Calculated properties

- MnFeGa (space group Pnma): GGA-PBEsol ρ(300 K) 24 uOhm cm
- Sc3Ru2Zn (space group P4/mmm): r²SCAN ρ(300 K) 11 uOhm cm
- LaAgIn5 (space group P4/mmm): GGA-PBEsol ρ(300 K) 20 uOhm cm
- LiCa2Al3 (space group R-3m): r²SCAN ρ(300 K) 21 uOhm cm
- rock-salt HfC (space group Fm-3m): r²SCAN ρ(300 K) 13 uOhm cm [observed: resistivity 37 μΩ cm (295 K, handbook value)]
- Y5SbP4 (space group R-3m): r²SCAN ρ(300 K) 35 uOhm cm
- CaCo2As2 (space group I4/mmm): GGA-PBEsol ρ(300 K) 24 uOhm cm
- RbAg2Au3 (space group Cmmm): r²SCAN ρ(300 K) 12 uOhm cm
- α′-Ag3In (space group Pm-3m): GGA-PBEsol ρ(300 K) 5 uOhm cm
- Nb3GaC (space group Cmcm): r²SCAN ρ(300 K) 49 uOhm cm
- La2Ag3NiAl2 (space group P3m1), on the lattice of La2Pd3NiAl2: r²SCAN ρ(300 K) 43 uOhm cm
- LaIrIn5 (space group P4/mmm): r²SCAN ρ(300 K) 15 uOhm cm
- CsCl-type PdLi (space group Pm-3m): GGA-PBEsol ρ(300 K) 3 uOhm cm
- Cu3Al (space group P4/mmm): GGA-PBEsol ρ(300 K) 4 uOhm cm